Calculated properties

[r²SCAN+rVV10] RbAuBr₂Cl₂ (space group No. 15): cV(298 K) = 0.279 kJ/(kg K)
[mBEEF] Pd₂B (space group No. 58): volume per atom = 13 Å³ per atom; vs lab value: volume 12.47 Å³/atom (diffraction)
[r²SCAN] CuTa₄Se₈ (space group No. 194): dNN(Ta–Se) = 2.57 Å, dNN(Cu–Se) = 2.59 Å
[r²SCAN+U, scaled to measurement] Mg₃Si₄O₁₀(OH)₂ (space group No. 2): Mn²⁺ emission energy (r2SCAN+U) = 1.62 eV
[r²SCAN] BiRhS (space group P213), (110) surface, ending in S over Rh: calculated band gap energy at the crystal face = 0.00 eV
[r²SCAN] MnPS (space group No. 14): formation energy per atom = -0.5 eV atom⁻¹
[r²SCAN + spin-orbit coupling] CuSn₂As₃ (space group No. 9) (remark: The undoped crystal's own electrons and holes change the coefficient by 10 μV/K or more up to 10¹⁹ per cm³ at 300 K, up to 10²⁰ at 600 K and up to 10²⁰ at 900 K, and the second set's often at heavier doping and lower temperature too. Those values, of which some even have their sign reversed, hang on the overlap, and on giving electrons and holes the same relaxation time. r2SCAN can close a real gap): thermoelectric power of the undoped crystal at room temperature = -50 uV/K, thermoelectric power of the undoped crystal at 600 K = -68 uV/K, thermoelectric power of the undoped crystal at 900 K = -66 uV/K
[r²SCAN+rVV10] PtOsP₈F₂₄ (space group No. 160), (11-20) face: E_vac − E_VBM = 6.2 eV